Computed values

DFT-HSE06 predicts that ordered BeTe₀.₅Se₀.₅ (P4̄m2) has an atomic volume of 19.6 Å^3/atom.
DFT-r2SCAN predicts that ordered Ba₀.₅Sr₀.₅Ta₀.₅Nb₀.₅O₃ (F4̄3m) has an atomic volume of 13.5 Å^3/atom.
DFT-r2SCAN predicts that Nb₂MnFe₃ (R3̄m) has an atomic volume of 13.7 Å^3/atom.
r2SCAN+rVV10 gives C₁₈H₁₈CoN₄O₆ (P1̄) an atomic volume of 9.3 Å^3/atom. In experiments on C18H18CoN4O6 (P-1), the volume is 9.68 Å³/atom (150 K, diffraction).
DFT-HSE06 gives Al₃B₃N₃SbP₂ (P31m) an atomic volume of 12.3 Å^3/atom.
optB88-vdW gives Au₂AgZn (Fm3̄m) (under an applied pressure of 16 GPa) an atomic volume of 15.4 Å^3/atom.
r2SCAN+D3(BJ) gives Sb₂AsTe₂ (C2/m) an atomic volume of 30.4 Å^3/atom.
DFT-HSE06 predicts that NbRh3 (Pm-3m) has an atomic volume of 14.2 Å^3/atom. When it is measured, the volume is 14.43 Å³/atom (diffraction).
DFT-PBEsol predicts that KLi₂AcBi₂ (P3̄m1) has an atomic volume of 30.8 Å^3/atom.
DFT-r2SCAN gives Ba2NiRhIn4 (Amm2) an atomic volume of 26.1 Å^3/atom.
DFT-r2SCAN predicts that Sr₃Pt₃Al (Cmcm) has an atomic volume of 24.8 Å^3/atom.
DFT-r2SCAN gives Ti₂PdSb₃ (P4̄m2) an atomic volume of 20.3 Å^3/atom.